Calculated properties

cubic lead sulfide (PbS) [P213, No. 198] by a learned potential, harmonic, on a structure that the potential relaxed and DFT didn't => MLIP ratio of the top to the bottom of the first phonon gap (1 if gapless) 1, ZPE (MLIP) 23.7 meV atom⁻¹, vibrational entropy at 298 K from a machine-learning potential 87.2 J/(mol K) [measured: PbS (Fm-3m): standard entropy 91.2 J/(mol K) (298.15 K, evaluated compilation)]
orthorhombic CaGe3La [Cmcm, No. 63] by a learned potential, harmonic, on a structure that the potential relaxed and DFT didn't => MLIP ratio of the top to the bottom of the first phonon gap (1 if gapless) 1, ZPE (MLIP) 25.5 meV atom⁻¹, vibrational entropy at 298 K from a machine-learning potential 189.0 J/(mol K)
tetragonal H2LiPd2 [I4/mmm, No. 139], element: Pd by a learned potential, harmonic, on a structure that the potential relaxed and DFT didn't => MLIP ratio of the top to the bottom of the first phonon gap (1 if gapless) 1.33, ZPE (MLIP) 73.2 meV atom⁻¹, vibrational entropy at 298 K from a machine-learning potential 106.5 J/(mol K), palladium phonon band centre from a machine-learned interatomic potential 129 cm-1, rms displacement of Pd along one axis at 298 K from a machine-learned potential 0.092 Å
KMg2Zn2P3 [R-3m] by a learned potential, harmonic, on a structure that the potential relaxed and DFT didn't => MLIP ratio of the top to the bottom of the first phonon gap (1 if gapless) 1.06, ZPE (MLIP) 36.8 meV atom⁻¹, vibrational entropy at 298 K from a machine-learning potential 251.2 J/(mol K)
hexagonal AsNb3Te3 [P63/m, No. 176], element: Te by a learned potential, harmonic, on a structure that the potential relaxed and DFT didn't => MLIP ratio of the top to the bottom of the first phonon gap (1 if gapless) 1.03, ZPE (MLIP) 30.3 meV atom⁻¹, vibrational entropy at 298 K from a machine-learning potential 237.3 J/(mol K), tellurium phonon band centre from a machine-learned interatomic potential 132 cm-1, rms displacement of Te along one axis at 298 K from a machine-learned potential 0.075 Å
cubic perovskite cesium calcium fluoride (CsCaF3) by a learned potential, harmonic, on a structure that the potential relaxed and DFT didn't => MLIP ratio of the top to the bottom of the first phonon gap (1 if gapless) 1.03, ZPE (MLIP) 36.7 meV atom⁻¹, vibrational entropy at 298 K from a machine-learning potential 162.0 J/(mol K)
Mo2Tc3Au3Zn4 [P4/mmm] by a learned potential, harmonic, on a structure that the potential relaxed and DFT didn't => MLIP ratio of the top to the bottom of the first phonon gap (1 if gapless) 1, ZPE (MLIP) 27.2 meV atom⁻¹, vibrational entropy at 298 K from a machine-learning potential 449 J/(mol K)
tetragonal GeSiW [P4/nmm, No. 129], element: Ge by a learned potential, harmonic, on a structure that the potential relaxed and DFT didn't => MLIP ratio of the top to the bottom of the first phonon gap (1 if gapless) 1, ZPE (MLIP) 41.6 meV atom⁻¹, vibrational entropy at 298 K from a machine-learning potential 79.2 J/(mol K), germanium phonon band centre from a machine-learned interatomic potential 200 cm-1, rms displacement of Ge along one axis at 298 K from a machine-learned potential 0.058 Å
hexagonal BNi6Si2 [P-62m, No. 189] by a learned potential, harmonic, on a structure that the potential relaxed and DFT didn't => MLIP ratio of the top to the bottom of the first phonon gap (1 if gapless) 1.04, ZPE (MLIP) 48.3 meV atom⁻¹, vibrational entropy at 298 K from a machine-learning potential 218.7 J/(mol K)
orthorhombic FMgNZn [Pmc21, No. 26], element: Zn by PET-OMAD, harmonic (on a structure that the potential relaxed and DFT didn't) => MLIP ratio of the top to the bottom of the first phonon gap (1 if gapless) 1.18, ZPE (MLIP) 61.4 meV atom⁻¹, vibrational entropy at 298 K from a machine-learning potential 96.0 J/(mol K), harmonic vibrational heat capacity at T = 298 K using a machine-learning force field (MLFF) 78.0 J/(mol K), zinc phonon band centre from a machine-learned interatomic potential 179 cm-1
LiCoP [P4/nmm] by a learned potential, harmonic, on a structure that the potential relaxed and DFT didn't => MLIP ratio of the top to the bottom of the first phonon gap (1 if gapless) 1.05, ZPE (MLIP) 52.2 meV atom⁻¹, vibrational entropy at 298 K from a machine-learning potential 63.6 J/(mol K)
cubic barium aluminum tantalate (Ba2AlTaO6) [Fm-3m, No. 225] by a learned potential, harmonic, on a structure that the potential relaxed and DFT didn't => MLIP ratio of the top to the bottom of the first phonon gap (1 if gapless) 1.05, ZPE (MLIP) 63.6 meV atom⁻¹, vibrational entropy at 298 K from a machine-learning potential 197 J/(mol K)
hexagonal As3CSc5 [P63/mcm, No. 193] by PET-OMat, harmonic (on a structure that the potential relaxed and DFT didn't) => MLIP ratio of the top to the bottom of the first phonon gap (1 if gapless) 1.22, ZPE (MLIP) 39.2 meV atom⁻¹, vibrational entropy at 298 K from a machine-learning potential 259.2 J/(mol K), harmonic vibrational heat capacity at T = 298 K using a machine-learning force field (MLFF) 203.4 J/(mol K)
LaNiHg2 [Cmcm] by a learned potential, harmonic, on a structure that the potential relaxed and DFT didn't => MLIP ratio of the top to the bottom of the first phonon gap (1 if gapless) 1, ZPE (MLIP) 18.7 meV atom⁻¹, vibrational entropy at 298 K from a machine-learning potential 181.2 J/(mol K)
orthorhombic Be4NaP3 [Amm2, No. 38], element: Na by a learned potential, harmonic, on a structure that the potential relaxed and DFT didn't => MLIP ratio of the top to the bottom of the first phonon gap (1 if gapless) 1, ZPE (MLIP) 62.5 meV atom⁻¹, vibrational entropy at 298 K from a machine-learning potential 155.2 J/(mol K), sodium phonon band centre from a machine-learned interatomic potential 139 cm-1
monoclinic As3IrOsSn [Pm, No. 6], element: Sn by a learned potential, harmonic, on a structure that the potential relaxed and DFT didn't => MLIP ratio of the top to the bottom of the first phonon gap (1 if gapless) 1, ZPE (MLIP) 33.5 meV atom⁻¹, vibrational entropy at 298 K from a machine-learning potential 186.6 J/(mol K), tin phonon band centre from a machine-learned interatomic potential 162 cm-1, rms displacement of Sn along one axis at 298 K from a machine-learned potential 0.064 Å
tetragonal CuZr2 [I4/mmm, No. 139] by a learned potential, harmonic, on a structure that the potential relaxed and DFT didn't => MLIP ratio of the top to the bottom of the first phonon gap (1 if gapless) 1, ZPE (MLIP) 25.9 meV atom⁻¹, vibrational entropy at 298 K from a machine-learning potential 111.9 J/(mol K)
LiLaTi2O6 [R3] by a learned potential, harmonic, on a structure that the potential relaxed and DFT didn't => MLIP ratio of the top to the bottom of the first phonon gap (1 if gapless) 1.26, ZPE (MLIP) 65.0 meV atom⁻¹, vibrational entropy at 298 K from a machine-learning potential 197 J/(mol K)
KZrBO4 [Pnma] by a learned potential, harmonic, on a structure that the potential relaxed and DFT didn't => MLIP ratio of the top to the bottom of the first phonon gap (1 if gapless) 1.07, ZPE (MLIP) 83.5 meV atom⁻¹, vibrational entropy at 298 K from a machine-learning potential 135.8 J/(mol K)
tetragonal AgBe2InTe4 [I-4, No. 82] by PET-OMAD, harmonic (on a structure that the potential relaxed and DFT didn't) => MLIP ratio of the top to the bottom of the first phonon gap (1 if gapless) 2.25, ZPE (MLIP) 34.8 meV atom⁻¹, vibrational entropy at 298 K from a machine-learning potential 294.4 J/(mol K), harmonic vibrational heat capacity at T = 298 K using a machine-learning force field (MLFF) 180.8 J/(mol K)
cubic AsPdS [P213, No. 198] by a learned potential, harmonic, on a structure that the potential relaxed and DFT didn't => MLIP ratio of the top to the bottom of the first phonon gap (1 if gapless) 1.06, ZPE (MLIP) 37.1 meV atom⁻¹, vibrational entropy at 298 K from a machine-learning potential 88.2 J/(mol K)
tetragonal LaPtSi [I41md, No. 109] by PET-MAD, harmonic, on a structure that the potential relaxed and DFT didn't => MLIP ratio of the top to the bottom of the first phonon gap (1 if gapless) 1.19, ZPE (MLIP) 24.7 meV atom⁻¹, vibrational entropy at 298 K from a machine-learning potential 124.2 J/(mol K)
orthorhombic F6FeLiMg [Cmmm, No. 65] by PET-OMat, harmonic, on a structure that the potential relaxed and DFT didn't => MLIP ratio of the top to the bottom of the first phonon gap (1 if gapless) 1, ZPE (MLIP) 54.1 meV atom⁻¹, vibrational entropy at 298 K from a machine-learning potential 196.2 J/(mol K)
tetragonal AuPd3SeTl2 [P4/nmm, No. 129] by a learned potential, harmonic, on a structure that the potential relaxed and DFT didn't => MLIP ratio of the top to the bottom of the first phonon gap (1 if gapless) 1, ZPE (MLIP) 18.9 meV atom⁻¹, vibrational entropy at 298 K from a machine-learning potential 322.7 J/(mol K)